Simulation summary

formula  symmetry  functional  remark  result  lab value
SnMg4Si  R-3m  r²SCAN  may be too low, without LO-TO splitting  highest phonon frequency 332 cm-1  -
TiIn2CaO6  R3  r²SCAN  -  highest phonon frequency 675 cm-1; highest longitudinal phonon frequency at gamma 675 cm-1; mean phonon frequency 338 cm-1; Debye temperature of the mean phonon frequency 648 K; widest phonon gap 18 cm-1; zero point energy 62.9 meV/atom  -
VZnLa2O6  P21/c  r2SCAN+U  -  highest phonon frequency 703 cm-1; mean phonon frequency 303 cm-1; Debye temperature of the mean phonon frequency 582 K; widest phonon gap 19 cm-1; zero point energy 56.4 meV/atom; isochoric specific heat at 298 K 0.416 J/(g K)  -
PdSr4O6  R-3c  r²SCAN  -  highest phonon frequency 566 cm-1; highest longitudinal phonon frequency at gamma 566 cm-1; mean phonon frequency 280 cm-1; Debye temperature of the mean phonon frequency 536 K; widest phonon gap 14 cm-1; zero point energy 52.0 meV/atom  -
HgTl4Br6  P4/mnc  r2SCAN+rVV10  -  highest phonon frequency 214 cm-1; highest longitudinal phonon frequency at gamma 212 cm-1; mean phonon frequency 67 cm-1; Debye temperature of the mean phonon frequency 129 K; widest phonon gap 49 cm-1; zero point energy 12.5 meV/atom  -
AgScSe2  P212121  r²SCAN  -  highest phonon frequency 277 cm-1; highest longitudinal phonon frequency at gamma 277 cm-1; mean phonon frequency 131 cm-1; Debye temperature of the mean phonon frequency 251 K; widest phonon gap 0 cm-1; zero point energy 24.3 meV/atom  -
BaIrV2O8  P-3  r²SCAN  has imaginary modes; may be too low, without LO-TO splitting  highest phonon frequency 946 cm-1  -
MnCaO2  Pmmn  r2SCAN+U  -  highest phonon frequency 555 cm-1; highest longitudinal phonon frequency at gamma 555 cm-1; mean phonon frequency 281 cm-1; Debye temperature of the mean phonon frequency 539 K; widest phonon gap 0 cm-1; zero point energy 52.2 meV/atom  -
Rb4Cu3Br10  I4/mmm  r2SCAN+rVV10  has imaginary modes; may be too low, without LO-TO splitting  highest phonon frequency 182 cm-1  -
Ti4ON3  Pm-3m  r²SCAN  -  highest phonon frequency 585 cm-1; mean phonon frequency 361 cm-1; Debye temperature of the mean phonon frequency 693 K; widest phonon gap 167 cm-1; zero point energy 67.2 meV/atom; isochoric specific heat at 298 K 0.611 J/(g K)  -
copper manganite (CuMn2O4)  I41/amd  r2SCAN+U  has imaginary modes; may be too low, without LO-TO splitting  highest phonon frequency 610 cm-1  -
VAlLa3Se7  P63  r2SCAN+rVV10  -  highest phonon frequency 398 cm-1; highest longitudinal phonon frequency at gamma 393 cm-1; mean phonon frequency 151 cm-1; Debye temperature of the mean phonon frequency 289 K; widest phonon gap 118 cm-1; zero point energy 28.0 meV/atom  -
Au4Cr  I4/m  r²SCAN  -  highest phonon frequency 183 cm-1; mean phonon frequency 104 cm-1; Debye temperature of the mean phonon frequency 199 K; widest phonon gap 24 cm-1; zero point energy 19.3 meV/atom; isochoric specific heat at 298 K 0.145 J/(g K)  -
Rb2Cd(SeO3)2  R-3m  r²SCAN  -  highest phonon frequency 814 cm-1; highest longitudinal phonon frequency at gamma 814 cm-1; mean phonon frequency 288 cm-1; Debye temperature of the mean phonon frequency 553 K; widest phonon gap 212 cm-1; zero point energy 53.6 meV/atom  -
stannite copper cobalt tin sulfide  -  r²SCAN  -  highest phonon frequency 353 cm-1; highest longitudinal phonon frequency at gamma 345 cm-1; mean phonon frequency 204 cm-1; Debye temperature of the mean phonon frequency 391 K; widest phonon gap 78 cm-1; zero point energy 37.9 meV/atom  Debye temperature = 276.4 K (stannite, ceramic, 97% dense, 300 K, from elastic constants, ultrasonic)
Zn4MgO5  P3m1  r²SCAN  -  highest phonon frequency 648 cm-1; highest longitudinal phonon frequency at gamma 648 cm-1; mean phonon frequency 336 cm-1; Debye temperature of the mean phonon frequency 644 K; widest phonon gap 0 cm-1; zero point energy 62.4 meV/atom  -
SrSiN2  P21/c  r²SCAN  -  highest phonon frequency 1088 cm-1; mean phonon frequency 442 cm-1; Debye temperature of the mean phonon frequency 848 K; widest phonon gap 68 cm-1; zero point energy 82.2 meV/atom; isochoric specific heat at 298 K 0.474 J/(g K)  -
MoWSe3S  P3m1  r2SCAN+rVV10  -  highest phonon frequency 423 cm-1; mean phonon frequency 220 cm-1; Debye temperature of the mean phonon frequency 422 K; widest phonon gap 0 cm-1; zero point energy 40.9 meV/atom; isochoric specific heat at 298 K 0.245 J/(g K)  -
MgHg2CdSe4  I-42m  r2SCAN+rVV10  -  highest phonon frequency 294 cm-1; highest longitudinal phonon frequency at gamma 294 cm-1; mean phonon frequency 130 cm-1; Debye temperature of the mean phonon frequency 249 K; widest phonon gap 87 cm-1; zero point energy 24.1 meV/atom  -
lithium orthotantalate (Li3TaO4)  C2/m  r²SCAN  -  highest phonon frequency 827 cm-1; highest longitudinal phonon frequency at gamma 826 cm-1; mean phonon frequency 378 cm-1; Debye temperature of the mean phonon frequency 725 K; widest phonon gap 0 cm-1; zero point energy 70.2 meV/atom  -
CsZn2BO3Cl2  R32  r²SCAN  -  highest phonon frequency 1330 cm-1; highest longitudinal phonon frequency at gamma 1313 cm-1; mean phonon frequency 347 cm-1; Debye temperature of the mean phonon frequency 666 K; widest phonon gap 284 cm-1; zero point energy 64.6 meV/atom  -
K4Re2OCl10  I4/mmm  r2SCAN+rVV10  -  highest phonon frequency 878 cm-1; highest longitudinal phonon frequency at gamma 878 cm-1; mean phonon frequency 177 cm-1; Debye temperature of the mean phonon frequency 340 K; widest phonon gap 489 cm-1; zero point energy 33.0 meV/atom  -
AgYBaSe3  Cmcm  r2SCAN+rVV10  -  highest phonon frequency 214 cm-1; highest longitudinal phonon frequency at gamma 214 cm-1; mean phonon frequency 118 cm-1; Debye temperature of the mean phonon frequency 227 K; widest phonon gap 0 cm-1; zero point energy 22.0 meV/atom  -
SnRb4O4  P-1  r²SCAN  -  highest phonon frequency 646 cm-1; highest longitudinal phonon frequency at gamma 646 cm-1; mean phonon frequency 204 cm-1; Debye temperature of the mean phonon frequency 392 K; widest phonon gap 242 cm-1; zero point energy 38.0 meV/atom  -